DFT results

formula & space group & system & theory & remark & result & expt. \\
\hline
AlSr$_2$GeP & P2$_1$/m, #11 & - & r²SCAN+rVV10 & - & constant-volume heat capacity at 50 K 42.5 J/(mol K); constant-volume heat capacity at 100 K 80.0 J/(mol K); constant-volume heat capacity at 200 K 107.5 J/(mol K); constant-volume heat capacity at 298 K 116.0 J/(mol K); constant-volume heat capacity at 600 K 122.5 J/(mol K); constant-volume heat capacity at 1000 K 124.0 J/(mol K) & - \\
AgAlTe$_2$ (silver aluminium telluride) & P$\bar{4}$m2, #115 & - & PBEsol & - & frequency of the lowest Γ-point optical mode (negative values denote imaginary frequencies) 39.26 cm^-1; mean coefficient of linear thermal expansion at T = 300 K 4.950 ×10⁻⁶ K⁻¹; Grüneisen γ(300 K) 0.569; C$_p$ at 300 K 94.84 J/(mol K); S at 298.15 K 166.68 J/(mol K) & - \\
kotulskite (PdTe) & P63/mmc & - & r²SCAN with the coupling to phonons & - & γ (r2SCAN) 6.61 mJ/(mol K²) & Sommerfeld coefficient = 6.3 mJ/(mol K²) (below 10 K, from the heat capacity, on a polycrystal) \\
Ca2LaSnN & P4/mmm & - & r2SCAN & - & ΔE$_{hull}$ 0.0 meV per atom; energy of cohesion 4.39 eV atom⁻¹; density of states at the Fermi energy 0.02 per eV per atom; Sommerfeld parameter γ from the bare DOS at E$_F$ 0.30 mJ/(mol K²); crystal density 4.77 g/cm³; SOC-corrected formation energy -1.158 eV atom⁻¹ & - \\
Ca6GeSi2 & Immm & - & r2SCAN & - & ΔE$_{hull}$ 117 meV per atom; energy of cohesion 3.34 eV atom⁻¹; density of states at the Fermi energy 0.16 per eV per atom; Sommerfeld parameter γ from the bare DOS at E$_F$ 3.33 mJ/(mol K²); crystal density 2.40 g/cm³ & - \\
Ga$_3$Co$_4$Nb & R$\bar{3}$m, #166 & - & r2SCAN & - & ΔE$_{hull}$ 44 meV per atom; energy of cohesion 4.45 eV atom⁻¹; density of states at the Fermi energy 0.38 per eV per atom; Sommerfeld parameter γ from the bare DOS at E$_F$ 7.12 mJ/(mol K²); crystal density 9.03 g/cm³ & - \\
Rh$_2$Mg$_2$Ca & P4/mbm, #127 & - & r2SCAN & - & ΔE$_{hull}$ 73 meV per atom; energy of cohesion 3.64 eV atom⁻¹; density of states at the Fermi energy 0.30 per eV per atom; Sommerfeld parameter γ from the bare DOS at E$_F$ 3.50 mJ/(mol K²); crystal density 5.53 g/cm³ & - \\
MoZrSi & Pnma, #62 & - & r2SCAN & - & frequency of the lowest Γ-point optical mode (negative values denote imaginary frequencies) 131.8 cm^-1; mean coefficient of linear thermal expansion at T = 300 K 6.134 ×10⁻⁶ K⁻¹; Grüneisen γ(300 K) 1.563; C$_p$ at 300 K 67.77 J/(mol K); S at 298.15 K 75.60 J/(mol K) & - \\
MoSi & P2$_1$3, #198 & - & r2SCAN & - & ΔE$_{hull}$ 107 meV per atom; energy of cohesion 5.47 eV atom⁻¹; density of states at the Fermi energy 0.61 per eV per atom; Sommerfeld parameter γ from the bare DOS at E$_F$ 2.90 mJ/(mol K²); crystal density 7.19 g/cm³ & - \\
ZnPt$_9$La$_2$ & Cmmm, #65 & - & r2SCAN & - & ΔE$_{hull}$ 0.0 meV per atom; energy of cohesion 5.91 eV atom⁻¹; density of states at the Fermi energy 0.43 per eV per atom; Sommerfeld parameter γ from the bare DOS at E$_F$ 12.0 mJ/(mol K²); crystal density 15.68 g/cm³; SOC-corrected formation energy -0.842 eV atom⁻¹ & - \\
amorphous Co86B7Zr7 & - & - & r2SCAN & a learned potential made the glass & vibrational entropy at 300 K 3.46 k_B per atom; phonon zero-point energy 39.6 meV per atom & - \\
Ni$_2$Ta$_4$C & Fd$\bar{3}$m, #227 & - & r2SCAN & - & ΔE$_{hull}$ 0.0 meV per atom; energy of cohesion 7.43 eV atom⁻¹; density of states at the Fermi energy 0.88 per eV per atom; Sommerfeld parameter γ from the bare DOS at E$_F$ 14.56 mJ/(mol K²); crystal density 14.47 g/cm³; SOC-corrected formation energy -0.476 eV atom⁻¹ & - \\
hcp elemental iron (Fe) & P6$_3$/mmc, #194 & +2.4% shear, axes [11$\bar{2}$0] and [1$\bar{1}$00] & PBEsol+DMFT & - & Sommerfeld coefficient γ 4.267 mJ/(mol K²) & unstrained Fe (α, Im-3m): Sommerfeld coefficient = 5.02 mJ/(mol K²) (low temperature) \\
Bi$_3$In$_5$ & Cmmm, #65 & - & r²SCAN+rVV10 & - & ΔE$_{hull}$ 109 meV per atom; energy of cohesion 2.53 eV atom⁻¹; density of states at the Fermi energy 0.54 per eV per atom; Sommerfeld parameter γ from the bare DOS at E$_F$ 10.16 mJ/(mol K²); crystal density 8.80 g/cm³; SOC-corrected formation energy 0.076 eV atom⁻¹ & - \\
GaTiHfSi$_2$ & Cm, #8 & - & PBEsol+DMFT & - & Sommerfeld coefficient γ 6.085 mJ/(mol K²) & - \\
Zn$_4$CuBa & C2/m, #12 & - & r2SCAN & - & ΔE$_{hull}$ 78 meV per atom; energy of cohesion 2.12 eV atom⁻¹; density of states at the Fermi energy 0.44 per eV per atom; Sommerfeld parameter γ from the bare DOS at E$_F$ 6.24 mJ/(mol K²); crystal density 6.29 g/cm³ & - \\
MgGa2SiN4 & I-42m & - & PBEsol & - & frequency of the lowest Γ-point optical mode (negative values denote imaginary frequencies) 205.3 cm^-1; mean coefficient of linear thermal expansion at T = 300 K 3.605 ×10⁻⁶ K⁻¹; Grüneisen γ(300 K) 0.802; C$_p$ at 300 K 132.88 J/(mol K); S at 298.15 K 110.80 J/(mol K) & - \\
ordered CuGaTe$_{1.5}$S$_{0.5}$ & C2, #5 & - & r²SCAN+rVV10 & - & vib. entropy (50 K) 21.6 J/(mol K); vib. entropy (100 K) 57.6 J/(mol K); vib. entropy (200 K) 112.4 J/(mol K); vib. entropy (298 K) 149.2 J/(mol K); vib. entropy (600 K) 216.8 J/(mol K); vib. entropy (1000 K) 267.2 J/(mol K) & - \\
GaCoPu & P$\bar{6}$2m, #189 & - & r2SCAN & - & ΔE$_{hull}$ 20 meV per atom; energy of cohesion 3.93 eV atom⁻¹; density of states at the Fermi energy 1.06 per eV per atom; Sommerfeld parameter γ from the bare DOS at E$_F$ 7.47 mJ/(mol K²); crystal density 11.93 g/cm³; SOC-corrected formation energy -0.356 eV atom⁻¹ & - \\
In$_3$Ir & Pnma, #62 & - & r2SCAN & - & vib. entropy (50 K) 26.4 J/(mol K); vib. entropy (100 K) 71.6 J/(mol K); vib. entropy (200 K) 132.8 J/(mol K); vib. entropy (298 K) 170.8 J/(mol K); vib. entropy (600 K) 239.6 J/(mol K); vib. entropy (1000 K) 290.4 J/(mol K) & - \\
In$_4$TaTi$_5$ & P4/mmm, #123 & - & r2SCAN & - & ΔE$_{hull}$ 43 meV per atom; energy of cohesion 4.28 eV atom⁻¹; density of states at the Fermi energy 0.64 per eV per atom; Sommerfeld parameter γ from the bare DOS at E$_F$ 15.1 mJ/(mol K²); crystal density 7.69 g/cm³; SOC-corrected formation energy -0.193 eV atom⁻¹ & - \\
VMo$_3$S$_2$Se$_6$ & Pm, #6 & - & PBEsol+DMFT & - & Sommerfeld coefficient γ 10.42 mJ/(mol K²) & - \\
In$_2$Pt$_3$ & P6$_3$/mmc, #194 & - & r2SCAN & - & constant-volume heat capacity at 50 K 57.5 J/(mol K); constant-volume heat capacity at 100 K 98.0 J/(mol K); constant-volume heat capacity at 200 K 117.0 J/(mol K); constant-volume heat capacity at 298 K 121.0 J/(mol K); constant-volume heat capacity at 600 K 124.0 J/(mol K); constant-volume heat capacity at 1000 K 124.5 J/(mol K) & - \\
Pt$_3$Fe$_3$Mn$_2$ & R$\bar{3}$m, #166 & lattice fixed to that of Mn$_2$Fe$_3$Co$_3$ & PBEsol+DMFT & - & Sommerfeld coefficient γ 42.856 mJ/(mol K²) & - \\
Ga$_3$ZnCa$_3$ & C2/m, #12 & - & r2SCAN & - & ΔE$_{hull}$ 15 meV per atom; energy of cohesion 2.82 eV atom⁻¹; density of states at the Fermi energy 0.51 per eV per atom; Sommerfeld parameter γ from the bare DOS at E$_F$ 8.47 mJ/(mol K²); crystal density 3.93 g/cm³ & - \\
VTiCP & P6$_3$mc, #186 & - & r2SCAN & - & ΔE$_{hull}$ 0.0 meV per atom; energy of cohesion 6.07 eV atom⁻¹; density of states at the Fermi energy 0.21 per eV per atom; Sommerfeld parameter γ from the bare DOS at E$_F$ 2.00 mJ/(mol K²); crystal density 5.02 g/cm³ & - \\
Ca$_5$Sb$_3$ & P6$_3$/mcm, #193 & - & r²SCAN+rVV10 & - & constant-volume heat capacity at 50 K 79.2 J/(mol K); constant-volume heat capacity at 100 K 146.4 J/(mol K); constant-volume heat capacity at 200 K 183.2 J/(mol K); constant-volume heat capacity at 298 K 192.0 J/(mol K); constant-volume heat capacity at 600 K 197.6 J/(mol K); constant-volume heat capacity at 1000 K 199.2 J/(mol K) & - \\
Ni$_2$Se & Cmcm, #63 & uniaxial strain ε = +1% along [001] & PBEsol+DMFT & - & Sommerfeld coefficient γ 12.837 mJ/(mol K²) & - \\
Pd$_3$Bi in which Au and Ga respectively replace 12 of 24 Pd and 4 of 8 Bi atoms & - & - & r2SCAN & it fails the test of stability & relative formation volume ΔV$_f$/V$_{elements}$ -8.39 %; formation enthalpy -0.224 eV/atom; energy relative to competing phases 0.097 eV/atom & - \\
Al$_3$IrLa$_3$Si$_2$ & P$\bar{6}$2m, #189 & - & r2SCAN & - & ΔE$_{hull}$ 46 meV per atom; energy of cohesion 5.13 eV atom⁻¹; density of states at the Fermi energy 0.30 per eV per atom; Sommerfeld parameter γ from the bare DOS at E$_F$ 6.30 mJ/(mol K²); crystal density 6.21 g/cm³; SOC-corrected formation energy -0.791 eV atom⁻¹ & - \\
Y7SbAs5 & Cmcm & - & r²SCAN+rVV10 & - & ΔE$_{hull}$ 7 meV per atom; energy of cohesion 5.36 eV atom⁻¹; density of states at the Fermi energy 0.28 per eV per atom; Sommerfeld parameter γ from the bare DOS at E$_F$ 8.7 mJ/(mol K²); crystal density 5.52 g/cm³; SOC-corrected formation energy -1.632 eV atom⁻¹ & - \\
La6IrGe2 & P-62m & - & r2SCAN & - & ΔE$_{hull}$ 66 meV per atom; energy of cohesion 4.97 eV atom⁻¹; density of states at the Fermi energy 1.24 per eV per atom; Sommerfeld parameter γ from the bare DOS at E$_F$ 26.28 mJ/(mol K²); crystal density 7.51 g/cm³; SOC-corrected formation energy -0.697 eV atom⁻¹ & - \\